DFT (r2SCAN) gives TlMoF4 (space group C2, No. 5) a site magnetic moment (max.) of 1.23 Bohr magnetons, a μ0M of 0.00 T and a min(E_non-FM) − EFM of -169 meV per magnetic atom.
DFT-PBEsol gives Cu2ZnSiO4 (space group P-3m1, No. 164) a cell volume per atom of 11 Å³/atom.
DFT (r2SCAN) predicts that Mg2Ru2Al (space group I4/mmm, No. 139) (remark: the magnetic order is undecided) has a magnetic moment of 0.0 Bohr magnetons per atom.
DFT (r2SCAN) predicts that Ti2AlO (space group R-3m) has a cell volume per atom of 13 Å³/atom.
DFT (r2SCAN) predicts that Rb2ZnSiTe4 (space group C2, No. 5) has a mass density of 4.19 g cm⁻³, an energy above the convex hull of competing phases of 9 meV/atom and an atomisation energy per atom of 2.84 eV/atom.
r2SCAN+rVV10 predicts that CaH2B2O5 (space group Pmn2_1, No. 31) has a mass density of 2.88 g cm⁻³, an energy above the convex hull of competing phases of 94 meV/atom and an atomisation energy per atom of 5.69 eV/atom.
DFT (LDA) gives a sheet of WTe2 (space group R3m) (2 layers) a theoretical minimum vertical band gap of 0.919 eV.
PET-OMAD-S (machine-learned potential) predicts that ScPd2Sn (space group Fm-3m, No. 225) (using the YPd2Sn cell parameters) has an isotropic aggregate VP of 3.783 km/s, a vt (polycrystal) of 1.786 km/s and a Debye characteristic temperature from elastic data of 225.3 K. In experiments on unstrained ScPd2Sn (cubic L21 Heusler, Fm-3m), the Debye temperature is 277 K (ceramic, calorimetric, relaxation calorimetry).
DFT (r2SCAN) predicts that Te2O3F2 (space group P-1, No. 2) has an optical dielectric constant of 3.92.
DFT-PBEsol gives tetragonal PtS (remark: without LO-TO splitting) a highest Γ-point phonon frequency of 476 cm-1.
WC predicts that Ba2ZnS3 (space group Pnma) (-1.5% biaxial strain in the (001) plane, other dimensions held) has a me* of 0.52 m₀.
r2SCAN+rVV10 predicts that Na2MgSn (space group P6_3/mmc, No. 194) has a mass density of 2.88 g cm⁻³ and an atomisation energy per atom of 2.17 eV/atom.